Computed values

Task: estimate the r2SCAN+rVV10 result for tellurium monoxide (TeO) [P2₁].
Answer: V/N 20.0 A^3/atom

Q: What does r2SCAN+U give for nickel chromite (NiCr₂O₄) [Ima2] (T = 600 K)?
A: The cubic-to-harmonic force ratio in percent at classical thermal displacements is 22, the percent of heat-carrying phonon scattering due to four-phonon processes is 6 and the percentage contribution of tunneling to thermal conductivity is 8.

Q: What does r2SCAN and r2SCAN+rVV10 give for Ho₂MgSe₄ [Fd-3m]?
A: The clamped-ion dielectric permittivity ε(∞) is 5.67, the vibrational part of the static dielectric constant is 6.87, the RI is 2.38, the linear birefringence is 0.000, the normal-incidence reflectance below the band gap is 0.167 and the electronic polarizability αe is 27.8 Å³ per formula unit.

Q: What does r2SCANh give for Ni₁₀Co₅O₁₆ [R-3m]?
A: The V/N is 9.2 A^3/atom.

Q: What does r2SCAN+rVV10 give for SrLa₅Te₆ [C2/m]?
A: The calculated electronic band gap is 0.00 eV.

Experiment gives Mg2SiO4 (forsterite, Pnma) a band gap of 8.8 eV.
Q: What does DFT-HSE06 give for magnesium orthosilicate (Mg₂SiO₄) [Imma]?
A: The calculated minimum direct energy gap is 5.985 eV.

Task: estimate the r2SCAN with spin–orbit coupling result for SmIrSi₃ [I4mm] (remark: The undoped crystal's own electrons and holes change the coefficient by 10 μV/K or more up to 10²¹ per cm³ at 300 K, up to 10²¹ at 600 K and up to 10²¹ at 900 K, and the second set's often at heavier doping and lower temperature too. Those values hang on the overlap, and on giving electrons and holes the same relaxation time. In the DFT code and without spin-orbit coupling, HSE06 gives these bands no gap).
Answer: electrical conductivity per relaxation time σ/τ of the undoped material at 300 K 330 ×10¹⁸ per Ω m s, electrical conductivity per relaxation time σ/τ of the undoped material at 600 K 330 ×10¹⁸ per Ω m s and electrical conductivity per relaxation time σ/τ of the undoped material at 900 K 330 ×10¹⁸ per Ω m s

Task: estimate the rMS-RPBEl result for In₂Sc₃Ga₂P₇ [I4mm].
Answer: calculated electronic band gap 0.00 eV

Task: estimate the r2SCAN with HSE06 band edges result for Ni replacing Zr in CaZr₂TeO₈ [Cmmm].
Answer: (+2/+1) charge transition level above the VBM 0.69 eV, (+2/+1) charge transition level below the CBM 3.25 eV, (−1/−2) charge transition level above the VBM 1.90 eV and (−1/−2) charge transition level below the CBM 2.04 eV

Q: What does r2SCAN+rVV10 give for NaY(IO3)4 [Cc]?
A: The in-plane electron effective mass is 3.1 m_e, the m*_DOS (electrons) is 3.5 m_e, the 300 K effective density of conduction-band states NC is 1.6e+20 cm⁻³, the spacing of the two lowest CBs is 0.00 eV, the hole effective mass is 16 m_e and the hole mass mh along the layers is 11 m_e.

Q: What does DFT-PBEsol give for a dilute solid solution of copper in Ta₃W₅Mo₄ [C2/m]?
A: The solution energy of Cu is 1.68 eV, the solution energy of Cu at the solubility limit is 1.68 eV, the change in supercell volume due to one Cu atom is -4.9 Å3 and the enthalpy of solution at saturation relative to that from the pure element is 0.00 eV.

Task: estimate the DFT-r2SCAN result for Nb₃Ru₄Ga [R-3m].
Answer: net spin moment 0.05 Bohr magnetons per atom

Q: What does DFT-r2SCAN give for YPt₅Al₂ [I4/mmm]?
A: The DOS at the Fermi level is 0.20 per eV per atom.

Q: What does DFT-r2SCAN give for Ca3Rh4Ge4 [I-43m]?
A: The principal EFG component Vzz at the Ca site is -6.22 ×10²¹ V/m², the Ca quadrupolar asymmetry parameter ηQ is 0.00, the Ca quadrupolar coupling constant CQ (absolute value) is 6.13 MHz, the highest zero-field quadrupole resonance frequency of the Ca nuclei is 1.31 MHz, the principal EFG component Vzz at the Rh site is -2.52 ×10²¹ V/m² and the Rh quadrupolar asymmetry parameter ηQ is 0.00.

Task: estimate the mBEEF result for antiperovskite Sc₃InN [Pm-3m].
Answer: electronic density of states near the Fermi level (within about 0.4 eV) 0.466 states/eV per atom

Task: estimate the r2SCAN+rVV10 result for the GeTe(111) [Fm-3m]/BaCu₂Se₂(101) [Pnma] interface.
Answer: work of separation (WoS) 0.700 J/m2, closest atomic contact across the interface 2.35 Å and interface dipole 0.338 eV

Task: estimate the DFT-r2SCAN result for PdSi₃ [Pmmn].
Answer: mass density 5.336 g cm⁻³, avg. NN distance rNN 2.447 Å, unit-cell parameter a 2.870 Å, unit-cell parameter b 5.336 Å, cell length c 7.749 Å and average Si-site bond length (first coordination sphere) 2.672 Å

Task: estimate the DFT-r2SCAN result for ordered PbSnSe₀.₂₅Te₁.₇₅ [R3m] (pressurized to 3 GPa).
Answer: relative volume change -5.684 %

Task: estimate the DFT-HSE06 result for EuPuN2 [R-3m].
Answer: calculated single-spin-channel band gap 2.29 eV

Q: What does DFT-HSE06 give for LaAuO₂ [R-3m]?
A: The unit-cell parameter a is 3.871 Å, the cell length c is 17.88 Å, the mass density is 7.899 g cm⁻³, the avg. NN distance rNN is 2.110 Å, the minimum first-shell coordination distance d_min of Au is 2.000 Å and the maximum distance from Au to its first-shell neighbors is 2.000 Å.

Q: What does DFT-r2SCAN give for RhPt₃In [Cmcm]?
A: The DOS at the Fermi level is 0.70 per eV per atom.

Task: estimate the DFT-HSE06 result for Ni replacing Bi in tetragonal scheelite bismuth orthovanadate (1 out of 4) (remark: doubtful: the moment doesn't fit the electron count, so bands are partly filled on this k-mesh).
Answer: calculated width of the largest electronic gap close to EF 2.919 eV, calculated E_LUMO − E_HOMO 0.000 eV, net magnetic moment of the simulation cell (spin only) 2.25 Bohr magnetons and highest spin moment of any atom 1.738 Bohr magnetons

Task: estimate the DFT-r2SCAN result for Cu₃VO₆ [Cmc2₁].
Answer: single-crystal elastic constant C44 19.7 GPa, single-crystal elastic constant C55 36.7 GPa and single-crystal elastic constant C66 21.8 GPa

Q: What does DFT-r2SCAN give for Fe₃Rh₄Zn [R-3m]?
A: The shear modulus μ is 105 GPa, the E-modulus is 270 GPa, the Poisson's ratio is 0.29, the mass density is 10 g cm⁻³, the modulus of hydrostatic compression is 212 GPa and the elastic anisotropy (universal index) is 0.24.

Task: estimate the DFT-r2SCAN result for BaRhTeO₆ [P312].
Answer: shortest Te–O distance 1.95 Å, shortest Rh–O distance 2.00 Å and shortest Ba–O distance 2.69 Å

Q: What does DFT-r2SCAN give for Mg₃Au₂Zn₄ [C2/m]?
A: The worst-axis ρ0λ is 12.9 ×10⁻¹⁶ Ω m².

Task: estimate the r2SCAN+rVV10 result for RbSnSbTe3 [P21/m].
Answer: hull distance 12 meV/atom, atomisation energy per atom 2.93 eV per atom, mass density 5.18 g cm⁻³ and formation energy with SOC -0.488 eV per atom

Task: estimate the PET-OMat-S (machine-learned potential) result for AuIn5 [Cmmm] (remark: without LO-TO splitting).
Answer: highest Γ-point phonon frequency 103 cm^-1

Q: What does DFT-r2SCAN give for Sc₂Zn₁₆Ge [R3m]?
A: The abs. cross section per particle volume (small sphere in water, 400–700 nm) is 8.4 μm²/μm³ and the abs. cross section per particle volume (small sphere in water, 700–1350 nm) is 4.1 μm²/μm³.

In experiments on ZrCoBi (F-43m), the thermal conductivity is 9 W/(m K) (polycrystal, 295 K, less the electrons' part).
Q: What does Boltzmann equation in r2SCAN give for half-Heusler ZrCoBi?
A: The off-diagonal share of the lattice thermal conductivity at 300 K from r2SCAN Boltzmann transport is 0.00 %, the κL,max/κL,min at 300 K (r2SCAN, BTE) is 1.00, the lattice contribution to the thermal conductivity along the least conducting axis at 300 K, calculated by solving the BTE with the r²SCAN functional is 17.20 W m⁻¹ K⁻¹, the average relative linewidth ⟨Γ/ω⟩ at 300 K from the r2SCAN phonon Boltzmann equation is 0.50 % and the r2SCAN direction-averaged lattice thermal conductivity κL at 300 K is 17.2 W m⁻¹ K⁻¹.

Q: What does DFT-PBEsol give for gallium tantalate (GaTaO₄) [Cmmm] (uniaxial [010] strain of +2%)?
A: The V/N is 11.0 A^3/atom.

Task: estimate the DFT (LDA) result for Au2AsPS8 [C2].
Answer: V/N 21.6 A^3/atom